Computed values

crystal  symmetry  case  functional  remark  result  lab value
LaSb  P4/mmm  -  N12  doubtful  D(E) averaged from about 0.2 eV below to about 0.2 eV above EF 0.605 states/eV per atom; average Fermi velocity 3.681 10⁵ m/s  -
Zr3O  P6322, hexagonal  temp. 600 K  r²SCAN  metallic, and in good metals electrons carry most of the heat; by r2SCAN, their part is 6.6 W/(m K) at 300 K; the lattice part leaves out scattering by electrons, so may be too high  lattice thermal conductivity along the a axis within a single 100 nm grain 3.8 W m⁻¹ K⁻¹; grain-interior phonon thermal conductivity parallel to b at 100 nm grain size 3.8 W m⁻¹ K⁻¹; κL along c in a single 100 nm grain 6.0 W m⁻¹ K⁻¹  -
Fe3Rh4Ir2  C2/m  -  r²SCAN  -  magnetic moment per atom 0.0 μ_B/atom  -
Na2BeTe2  Ibam, orthorhombic  -  r2SCAN+rVV10  -  c-axis hole effective mass 1.1 m0; mh* along b 1.3 m0; hole effective mass along the a axis 1.6 m0  -
Ba2RhIrGa6  C2/m  -  r²SCAN  -  Ba-5d N(EF) per eV per Ba atom 0.16; Rh-4d N(EF) per eV per Rh atom 0.35; Ir-5d N(EF) per eV per Ir atom 0.41; Ga-4s N(EF) per eV per Ga atom 0.028; Ga-4p N(EF) per eV per Ga atom 0.23  -
TiNbO4  Cm, monoclinic  (0 1 0)-oriented surface, top layer O, then 2 O  r²SCAN  -  Δz of surface O (positive away from the slab center) -0.15 Å  -
KYb2F7  Cmmm, orthorhombic  -  r²SCAN  -  linear pressure coefficient of Eg 2.2 meV/GPa; theoretical band-gap deformation potential dE_g/d ln V -0.14 eV; theoretical hydrostatic deformation potential of the lowest direct gap (dE/d ln V) -0.13 eV; relative change in magnetic moment per unit volumetric strain, (dM/M)/(dV/V) 0.00; bulk modulus B 62.3 GPa  -
LuTiO3  Pnma, orthorhombic  temp. 600 K  r2SCAN+U  -  median phonon mean free path for heat conduction 10 nm; median velocity of the phonons responsible for heat conduction 2.6 km/s; median relaxation time τ of the heat carriers 4.2 ps  -
W2NCl8  P-1, triclinic  -  r2SCAN+U+rVV10  -  W spin moment magnitude (with SOC) 0.25 μB; N spin moment magnitude (with SOC) 0.22 μB; net spin magnetic moment including spin–orbit interaction 0.97 μB per formula unit  -
SiS  Pnma, orthorhombic  -  r2SCAN+D4  -  compression modulus 30 GPa  -
Al2S3  R-3, rhombohedral  -  GGA-PBEsol  -  lowest zone-centre optic mode frequency (negative when imaginary) 162.3 1/cm; ⟨ε∞⟩ 6.851; orientationally averaged refractive index in the long-wavelength limit 2.617; extraordinary minus ordinary refractive index -0.042  -
C16H10F10KNO  P-1, triclinic  -  r2SCAN+rVV10  -  effective mass mn* for electrons 21° away from [1−1−1] 0.74 m0; effective mass mn* for electrons 19° away from [111] 0.88 m0; effective mass mn* for electrons 4° away from [01−1] 1.2 m0  -
NbIr  P4/mmm, tetragonal  -  HSE06, corrected for spin-orbit coupling  -  formation enthalpy -0.6 eV/atom  -
Ca3Bi2Te6  R-3m  -  GW (G0W0@r2SCAN)  -  theoretical VBM–CBM gap 1.5 eV  -
Li3SmSb2  P-3m1  C on Sb's site  HSE  4f levels left out  (0/-) level relative to the valence band maximum 0.00 eV; (0/-) level's depth below the conduction band minimum 0.07 eV  -
Y2Mn2O7  Fd-3m  at 300 K  r2SCAN+U  -  phonon frequency at 50% of cumulative κ_lat (grain size 100 nm) 104 1/cm; phonon frequency at 90% of cumulative κ_lat (grain size 100 nm) 334 1/cm  -
Y2ZnGeO6  I41/a  -  r²SCAN  -  mass density 5.58 g/cm^3; energy relative to competing phases 31 meV atom⁻¹; crystal binding energy relative to isolated atoms 5.90 eV/atom  -
GaGe2Bi  I-42d, tetragonal  -  r2SCAN+rVV10, with faces that a learned potential relaxed and DFT didn't  -  E_f (5 nm NP, from slabs relaxed by MLIP, not DFT) 0.261 eV/atom  -
LaTaON2  Fmmm, orthorhombic  free holes  r2SCAN+SOC  The undoped crystal's own electrons and holes change the coefficient by 10 μV/K or more up to 10¹⁹ per cm³ at 900 K, and the second set's often at heavier doping and lower temperature too. Those values hang on the gap, and on giving electrons and holes the same relaxation time. r2SCAN usually makes a gap too narrow. HSE06 gives these bands a gap of 1.60 eV  peak thermoelectric power factor per relaxation time at room temperature 15 ×10¹⁰ W/(m K² s); peak thermoelectric power factor per relaxation time at 600 K 38 ×10¹⁰ W/(m K² s); peak thermoelectric power factor per relaxation time at 900 K 65 ×10¹⁰ W/(m K² s)  -
LiGaCl3  Pnma, orthorhombic  -  HSE  -  theoretical minimum direct band gap 5.16 eV; theoretical band-gap energy (incl. SOC) 5.07 eV  -
PdSe6Cl2  P21/c, monoclinic  -  r2SCAN+rVV10  -  modulus of rigidity (G) 8.2 GPa; modulus of elasticity in tension 21.8 GPa; negative ratio of transverse to axial strain 0.33; mass density 4.64 g/cm^3; bulk modulus B 18.5 GPa; A^U 10  -
NbBi2Sb  P1, triclinic  -  r2SCAN+rVV10  -  magnetic moment per atom 0.0 μ_B/atom  -
La6RhO12  R-3, rhombohedral  -  r²SCAN  -  effective density of states for holes at room temperature 5.8e+20 per cm³; ΔE to next VB (same spin) 0.01 eV; energy separation between the spin-up and spin-down valence-band maxima 0.03 eV  -
Cs2HfF6  P-3m1, trigonal  electrons as charge carriers  r2SCAN+SOC  -  thermoelectric power at 900 K and a carrier density of 1e+18 cm⁻³ -759 μV K⁻¹; thermoelectric power at 900 K and a carrier density of 1e+19 cm⁻³ -560 μV K⁻¹; thermoelectric power at 900 K and a carrier density of 1e+20 cm⁻³ -365 μV K⁻¹; thermoelectric power at 900 K and a carrier density of 1e+21 cm⁻³ -185 μV K⁻¹  -
Cd2SnO4  Pbam  -  r2SCAN+SOC  The undoped crystal's own electrons and holes change the coefficient by 10 μV/K or more up to 10¹⁸ per cm³ at 900 K, and the second set's often at heavier doping and lower temperature too. Those values hang on the gap, and on giving electrons and holes the same relaxation time. r2SCAN usually makes a gap too narrow. HSE06 gives these bands a gap of 2.05 eV  undoped conductivity σ along lattice vector a divided by scattering time τ at 900 K 0.017 ×10¹⁸ per Ω m s; undoped electrical conductivity over relaxation time along the b axis at 900 K 0.017 ×10¹⁸ per Ω m s; ratio of c-axis electrical conductivity to relaxation time at 900 K without doping 0.017 ×10¹⁸ per Ω m s  -
ordered ReTe0.5Se0.5S  P-1, triclinic  -  r2SCAN+rVV10  -  hull distance 39 meV atom⁻¹; crystal binding energy relative to isolated atoms 5.03 eV/atom; mass density 8.47 g/cm^3; ΔEf with SOC -0.440 eV/atom  -
Mg4P6N12Se  I-43m  -  r²SCAN  -  r2SCAN band gap without spin-orbit coupling 5.55 eV  -
FrYMnTe3  Cmcm, orthorhombic  -  r2SCAN+rVV10  -  theoretical minimum direct band gap 1.77 eV; theoretical band-gap energy (incl. SOC) 1.57 eV  -
SiSe2  I4/mcm, tetragonal  substitutional F impurity at the Se site (FSe)  r2SCAN+rVV10 with HSE06 band edges  -  no. of unpaired e⁻ (charge +1) 0.00; no. of unpaired e⁻ (charge 0) 1; no. of unpaired e⁻ (charge -1) 0.00  -
B1 PbTe  -  -  r²SCAN  -  average volume per atom 35 A^3/atom  volume 33.90 Å³/atom (diffraction)
zircon ScVO4  -  vanadium monovacancy (v_V)  r2SCAN with HSE06 band edges  further charges may be stable  no. of unpaired e⁻ (charge +3) 2; no. of unpaired e⁻ (charge +2) 1; no. of unpaired e⁻ (charge +1) 0.00; no. of unpaired e⁻ (charge -1) 0.00; no. of unpaired e⁻ (charge -2) 1; no. of unpaired e⁻ (charge -3) 0.00  -
monoclinic HfO2  -  substitutional Mg impurity at the Hf site paired with a F interstitial (Mg_Hf–F_i)  HSE  Mg_Hf–F_i(-1) can rearrange into a lower defect; Mg_Hf–F_i can rearrange into a lower defect; shallow levels aren't counted  q_max (most positive stable charge) -1 e  -